First-principles data

compound	space group	system	functional	remark	result	measured
ilmenite CdSnO3	-	-	AMSET without the carriers' screening of phonons (r2SCAN's bands fitted to HSE06's, with spin-orbit coupling)	-	share of polar phonons in the pure crystal's scattering of electrons at 900 K 99 %; ratio of the best axis's peak power factor with electrons at 900 K by AMSET to the worst axis's at that doping 1.1; peak power factor with electrons at 900 K by AMSET along the best axis 3.0 μW/(cm K²); conductivity with 10¹⁹ electrons per cm³ at 900 K by AMSET 36 S/cm; mobility with 10¹⁹ electrons per cm³ at 900 K by AMSET 22 cm²/(V s)	-
AgTaO3	R3c	-	PBE+D3	-	computed band gap 1.9 eV	-
rhombohedral NaO3I	R3m	-	PET-OMAD-S (machine-learned potential)	-	volume 17 Å³ per atom	NaO3I (Pna21): volume 14.94 Å³/atom (diffraction)
1L WS2 in contact with TiN(100)	-	-	r2SCAN+rVV10 with HSE06 band edges	this method failed a lab check: a barrier's change between two contacts, against spectra	electron barrier 0.137 eV; hole barrier 1.93 eV	-
tetragonal Fe2PtCu	P4/mmm	-	r²SCAN	-	permittivity at 633 nm (ε1) -9.3; permittivity at 633 nm (ε2) 23	-
orthorhombic CdZn4Se4S	Imm2	-	HSE	-	computed least direct gap 2.30 eV; computed band gap with spin-orbit coupling 2.19 eV	-
monolayer α-In2Se3 (octahedral In down) on Ti(11-20)	-	-	r2SCAN+rVV10 with HSE06 band edges	the sheet didn't stay whole; this method failed a lab check: a barrier's change between two contacts, against spectra	electron barrier -0.15 eV; hole barrier 1.688 eV	-
rhombohedral MgSnTe2	R-3m	CB electrons	r2SCAN + SOC	The undoped crystal's own electrons and holes change the coefficient by 10 μV/K or more up to 10²⁰ per cm³ at 300 K, up to 10²⁰ at 600 K and up to 10²⁰ at 900 K, and the second set's often at heavier doping and lower temperature too. Those values hang on the overlap, and on giving electrons and holes the same relaxation time. r2SCAN can close a real gap. HSE06 gives these bands no gap	Seebeck coefficient at 600 K (doping 1e+18 per cm³) -95 μV/K; Seebeck coefficient at 600 K (doping 1e+19 per cm³) -106 μV/K; Seebeck coefficient at 600 K (doping 1e+20 per cm³) -144 μV/K; Seebeck coefficient at 600 K (doping 1e+21 per cm³) -65 μV/K	-
orthorhombic Li3Au13	Amm2	-	r2SCAN with the coupling to phonons	-	Sommerfeld coefficient γ in r2SCAN 13.93 mJ/(mol K²)	-
monoclinic BaZn2(PO4)2	P2_1/c	Ba self-interstitial (Ba_i)	r2SCAN with HSE06 band edges	further charges may be stable	zero phonon line (hole capture at charge +1) 4.18 eV; relaxation energy (hole capture at charge +1) 2.37 eV; emission peak if radiative (hole capture at charge +1) 1.82 eV; emission width at 300 K (hole capture at charge +1) 0.90 eV	-
LaMnFeC2	I-4m2	-	r²SCAN	-	states at the Fermi level per eV per atom of its element (La 5d) 0.40; states at the Fermi level per eV per atom of its element (La 4f) 0.096; states at the Fermi level per eV per atom of its element (Mn 3d) 0.51; states at the Fermi level per eV per atom of its element (Fe 3d) 0.57; states at the Fermi level per eV per atom of its element (C 2p) 0.12	-
monoclinic Pd2PtAu8	C2/m	-	r²SCAN	-	shear modulus 34.0 GPa; Young's modulus 95.5 GPa; Poisson ratio 0.41; density 17.8 g/cm³; hydrostatic bulk modulus 169 GPa; universal anisotropy index 0.84	-